Task: estimate the r2SCAN+rVV10 result for tetragonal SrLa2GeN [P4/mmm].
Answer: absorption cross section per unit volume of a small sphere in water from 400 to 700 nm 14 μm²/μm³ and absorption cross section per unit volume of a small sphere in water from 700 to 1350 nm 9.0 μm²/μm³

Task: estimate the r²SCAN result for tetragonal Ba8Y4CuW3O24 [I4/mmm].
Answer: conduction-band density-of-states effective mass 1.6 m_0, effective density of states for electrons at T = 300 K 5e+19 cm^-3, energy distance to the next-lowest conduction band with the same spin orientation 0.15 eV, hole effective mass 12 m_0, hole DOS effective mass 6.7 m_0 and 300 K effective density of valence-band states NV 4.3e+20 cm^-3

Q: What does r2SCAN+SOC give for n-type carriers in tetragonal In2TeS4 [I4/m]?
A: The Seebeck coefficient α for a doping density of 1e+18/cm³ at 900 K is -615 μV/K, the Seebeck coefficient α for a doping density of 1e+19/cm³ at 900 K is -417 μV/K, the Seebeck coefficient α for a doping density of 1e+20/cm³ at 900 K is -227 μV/K and the Seebeck coefficient α for a doping density of 1e+21/cm³ at 900 K is -88 μV/K.

Q: What does r2SCAN+rVV10 give for triclinic BaAu2SnSeS3 [P1]?
A: The averaged Ba self-IFC is 44 N/m, the averaged Au self-IFC is 114 N/m, the averaged Sn self-IFC is 212 N/m, the averaged Se self-IFC is 125 N/m and the averaged S self-IFC is 128 N/m.

Task: estimate the r2SCAN+U result for triclinic ZnCoO(PO4) [P-1].
Answer: E_form -1.89 eV atom⁻¹

Q: What does r²SCAN give for tetragonal YScRuRh [P4mm]?
A: The position of the reflectivity dip is 430 nm and the dip reflectivity R_dip is 36 %.

Q: What does r²SCAN give for orthorhombic YScMg [Cmcm]?
A: The C11 is 66.9 GPa, the C12 is 45.4 GPa, the C13 is 30.8 GPa, the C22 is 86.1 GPa, the C23 is 7.3 GPa and the C33 is 103 GPa.

Task: estimate the r2SCAN with HSE06 band edges result for a fluorine-on-oxygen substitution (F_O) in alpha-magnesium pyrovanadate (crystallographic site 4e, x/a = 0.32, y/b = 0.63, z/c = 0.65) (remark: further charges may be stable).
Answer: zero-phonon line energy E_ZPL for capture of a hole by the defect with charge 0 2.74 eV, dFC (hole capture, initial charge state 0) 1.04 eV, mean energy of the phonons coupled to hole capture by a centre of charge 0 80 meV, lower limit on the Huang–Rhys factor for hole capture by a center of charge 0 13.1, classical hole capture barrier (q = 0) 0.69 eV and emission peak energy for radiative hole capture in charge state 0 1.69 eV

Q: What does r2SCAN+U give for RaSrBiFeO6 [F-43m]?
A: The Fe-site μ_spin magnitude (incl. SOC) is 3.92 μ_B.

Task: estimate the r2SCAN+rVV10 result for B (10-11) on top of Si2N2O (010).
Answer: work of separation 4.24 J/m2 and closest atomic contact across the interface 1.46 Å

Task: estimate the r²SCAN result for tetragonal Zr2Pt9Sn [P4/mmm].
Answer: ε2^inter(3 eV) 23 and ε2^inter(5 eV) 9.9

Task: estimate the r²SCAN result for Eu(OH)2Cl [P21/m].
Answer: principal component of the electric field gradient at the chlorine site -2.53 ×10²¹ V/m², quadrupole asymmetry parameter for chlorine 0.94, Cl quadrupolar coupling constant CQ (absolute value) 5.00 MHz and highest-frequency Cl NQR line 2.85 MHz

Task: estimate the r2SCAN+rVV10 result for monoclinic Na3Pb2PaTe6 [C2/m].
Answer: mean Bader charge on sodium atoms 0.85 e, mean Bader charge on lead atoms 0.79 e, mean Bader charge on protactinium atoms 1.93 e and mean Bader charge on tellurium atoms -1.01 e

Q: What does r²SCAN give for orthorhombic K3PtO2 [Pnnm]?
A: The average atomic basin volume of potassium from Bader analysis is 21.2 Å³, the average atomic basin volume of platinum from Bader analysis is 34.6 Å³ and the average atomic basin volume of oxygen from Bader analysis is 17.3 Å³.

Q: What does r²SCAN give for trigonal CdHfN2 [P3m1] (remark: without LO-TO splitting)?
A: The highest phonon wavenumber at q = 0 (without LO–TO splitting) is 666 cm^-1.

Task: estimate the r²SCAN result for hexagonal MgAuZn [P63/mmc].
Answer: CIELAB lightness 89, CIELAB a* (+ red, − green) 6, b* coordinate in CIELAB colour space 8 and C*ab 10

Q: What does r²SCAN give for cubic ErTl [Pm-3m]?
A: The shear modulus μ is 19.2 GPa, the elastic modulus (E) is 52.3 GPa, the Poisson ratio (ν) is 0.36, the theoretical density is 11.8 g/cc, the bulk modulus −V(∂P/∂V) is 62.9 GPa and the A^U is 3.1.

Task: estimate the HSE06 result for monoclinic C15H6F4INO [P21].
Answer: computed lowest direct bandgap 3.72 eV, computed band gap in the presence of spin-orbit coupling 3.70 eV and computed smallest direct gap including spin–orbit coupling (SOC) 3.70 eV

Task: estimate the PBE0 result for thortveitite (scandium pyrosilicate).
Answer: average volume per atom 11.5 A^3/atom
Experimentally, Sc2Si2O7 (C2/m) has a volume of 11.47 Å³/atom (diffraction).

Task: estimate the r²SCAN result for hexagonal PrCdGa [P-62m].
Answer: ε2^inter(3 eV) 15 and ε2^inter(5 eV) 7.8

Task: estimate the r2SCAN and r2SCAN+rVV10 result for Rb2Si2S5 [C2/c].
Answer: frequency of the highest polar LO mode 643 cm^-1

Task: estimate the r²SCAN result for orthorhombic Sc3Ir [Immm].
Answer: computed band gap Eg 0.00 eV

Q: What does LDA give for Ti2Mo2SSe7 [P3m1]?
A: The DOS within ~0.4 eV of EF is 0.321 states/eV per atom.

Q: What does r2SCAN shifted to the HSE06 gap give for hexagonal CsAlPH [P63mc]?
A: The static index of refraction (electronic only) is 2.27, the electronic dielectric constant is 5.13, the refractive index n (λ = 589 nm) is 2.41, the birefringence in the long-wavelength limit is 0.147, the optical birefringence at 589 nm is 0.186 and the reciprocal dispersive power is 11.

Q: What does r²SCAN give for monoclinic RbC4N5 [P21/c]?
A: The principal component of the electric field gradient at the rubidium site is 3.55 ×10²¹ V/m², the quadrupole asymmetry parameter for rubidium is 0.39, the Rb quadrupolar coupling constant CQ (absolute value) is 11.4 MHz and the highest-frequency Rb NQR line is 5.86 MHz.

Q: What does BLYP give for rocksalt rubidium fluoride [Fm-3m]?
A: The highest Γ phonon frequency (with NAC) is 247 cm^-1 and the Γ-point LO phonon wavenumber is 247 cm^-1.
As measured, it has a zone-centre LO phonon of 286 cm⁻¹ (infrared reflectivity oscillator fit).

Q: What does MACE-MPA-0 (machine-learned potential) give for tetragonal Ti2Mn2Al3Ga [I4mm]?
A: The bulk modulus is 126 GPa.

Task: estimate the r2SCAN+D3 result for amorphous Si17Se57.3Te25.7 (remark: a learned potential made the glass).
Answer: formation energy per atom (ΔEf) -0.150 eV atom⁻¹

Task: estimate the r²SCAN result for cubic AgFeCr4Se8 [F-43m] (300 K).
Answer: ω at 50% κph accumulation (100 nm grains) 49 cm^-1 and ω at 90% κph accumulation (100 nm grains) 124 cm^-1

Task: estimate the PBEsol result for BaAuZn2Si [I4mm].
Answer: average volume per atom 20.7 A^3/atom

Q: What does r²SCAN give for rhombohedral La6RuRh2Pd [R3]?
A: The principal component of the electric field gradient at the ruthenium site is -5.02 ×10²¹ V/m², the quadrupole asymmetry parameter for ruthenium is 0.00, the Ru quadrupolar coupling constant CQ (absolute value) is 55.9 MHz, the highest-frequency Ru NQR line is 16.8 MHz, the principal component of the electric field gradient at the palladium site is -6.69 ×10²¹ V/m² and the quadrupole asymmetry parameter for palladium is 0.00.

Q: What does r²SCAN give for monoclinic Cu2SiS3 (remark: signs depend on the cell's orientation)?
A: The r21 is 1.83 pm/V, the r62 is 1.78 pm/V, the r42 is 1.75 pm/V, the r11 is -1.53 pm/V, the r23 is 1.30 pm/V and the r31 is 0.99 pm/V.